DFT-PBEsol gives MoPt2-type VPt2 (Immm) a heat of formation of -0.58 eV/atom. Experiment gives VPt2 (Immm) a formation enthalpy of -111.6 kJ/mol (direct synthesis calorimetry at 1473 K).
r2SCAN+rVV10 gives Ti5As2 (Pnma) a heat of formation of -0.77 eV/atom.
DFT-PBEsol gives TaCr2Co5 (Cmmm) a heat of formation of 0.02 eV/atom.
DFT-HSE06 gives Zn6SSe2Te3 (Amm2) a heat of formation of -0.72 eV/atom.
DFT-HSE06 gives W2Mo3C5 (P-6m2) (remark: doubtful: it includes the strain energy of another functional's geometry) a heat of formation of -0.19 eV/atom.
r2SCAN+D3(BJ) gives MgCdZn₂Se₄ (I-42m, #121) (remark: doubtful: it includes the strain energy of another functional's geometry) a heat of formation of -0.95 eV/atom.
DFT (LDA) gives SnO (Pmn21) (remark: doubtful: it includes the strain energy of another functional's geometry) a heat of formation of -1.39 eV/atom. In the lab, SnO (tetragonal, P4/nmm) shows a formation enthalpy of -286 kJ/mol.
DFT-r2SCAN gives CaMgIn₆ (P4/mmm, #123) a heat of formation of -0.23 eV/atom.
DFT-r2SCAN gives Mg₂GeO₄ (Cmc2₁, #36) a heat of formation of -2.45 eV/atom.
DFT-r2SCAN gives LaSc5Ru6 (Immm) a heat of formation of -0.47 eV/atom.
r2SCAN+rVV10 predicts that Tl2SeS2 (Cmc21) has a heat of formation of -0.26 eV/atom.
DFT-r2SCAN predicts that HgZnS₂ (Pmc2₁, #26) has a heat of formation of -0.58 eV/atom.
r2SCAN+rVV10 predicts that Hg₂O(NO₃) (P2₁/c, #14) has a heat of formation of -0.43 eV/atom.
r2SCAN+rVV10 predicts that RbNaNb₂Se₄ (P6₃/mmc, #194) has a heat of formation of -1.18 eV/atom.
DFT-r2SCAN predicts that Mo2TaS6 (C2/m) (remark: doubtful: it includes the strain energy of another functional's geometry) has a heat of formation of -0.97 eV/atom.
DFT-r2SCAN gives ScZrFeNi (P4mm, #99) a heat of formation of -0.21 eV/atom.
DFT-r2SCAN gives HfTaIr₆ (P4/mmm, #123) a heat of formation of -0.81 eV/atom.
r2SCAN+D3(BJ) predicts that In4AlSb5 (Imm2) has a heat of formation of -0.21 eV/atom.
DFT-PBEsol predicts that AgZn₂AlS₂O₂ (Fmm2, #42) has a heat of formation of -1.15 eV/atom.
DFT-r2SCAN predicts that ScHf₇Pt₈Ge₈ (F-43m, #216) has a heat of formation of -1.07 eV/atom.
r2SCAN+rVV10 predicts that PtSe₂F (P-1, #2) has a heat of formation of -0.76 eV/atom.
r2SCAN+U+rVV10 predicts that TlCoFe₂Br₈ (P1, #1) has a heat of formation of -0.69 eV/atom.
DFT-HSE06 predicts that KAuGe2 (P4/mmm) has a heat of formation of 0.31 eV/atom.
DFT-r2SCAN gives Ruddlesden–Popper Sr₄V₃O₁₀ a heat of formation of -3.04 eV/atom.
r2SCAN+U gives V₂B₂O₅ (P2₁/c, #14) a heat of formation of -2.45 eV/atom.
DFT-PBEsol gives Ga₄Se₂TeS₃ (P1, #1) a heat of formation of -0.55 eV/atom.
DFT-r2SCAN predicts that Mg₂CdZnSe₄ (I-42m, #121) has a heat of formation of -1.13 eV/atom.
PET-OMAD-S+D3(BJ) (machine-learned potential) gives Cs₃RbBr₄ (Cmmm, #65) a heat of formation of -2.01 eV/atom.
DFT-r2SCAN gives Ac₃O₄I (P4/mmm, #123) a heat of formation of -3.41 eV/atom.
DFT-PBEsol predicts that Hg₂SeTe (Cm, #8) has a heat of formation of -0.16 eV/atom.
DFT-PBEsol gives HgZn2Cd2STe4 (P1) (P1 order with 56% unlike pairs) a heat of formation of -0.38 eV/atom.
DFT-r2SCAN predicts that Sr2Pt4As3 (I-4m2) has a heat of formation of -0.91 eV/atom.